Computed values

With r2SCAN+rVV10, we obtain for LiEu2GaSn2 (P3m1, no. 156) a bulk modulus of 42 GPa.
Calculations on Bi3TeS2 (P-3m1, no. 164) with r2SCAN+rVV10 yield a magnetic moment of 0.00 μB per atom.
Calculations on NiSi2 (Fm-3m) (at 6 GPa) with PET-OMAD-S (machine-learned potential) yield a volume of 12.6 Å³ per atom. Experimentally, NiSi2 (Fm-3m) at ambient pressure has a volume of 13.17 Å³/atom (diffraction).
With r²SCAN, we obtain for 3R-CaSi2 (R-3m) a volume of 22.4 Å³ per atom. In experiments on CaSi2 (P-3m1), the volume is 22.25 Å³/atom (diffraction).
With PBE, we obtain for Ruddlesden-Popper Sr2MnO4 a calculated least direct gap of 0.62 eV.
Calculations on NiPuCl6 (R-3) with r2SCAN+U yield a density of 4.30 g/cm³.
Calculations on CsNiO2 (C2/c, no. 15) with r²SCAN yield a calculated band gap of 0.82 eV.
Calculations on Ge2BiSbTe5 (P1) with HSE06 (remark: doubtful: the k-points may have missed a band edge, or a crossing of bands) yield a calculated band gap of 0.46 eV.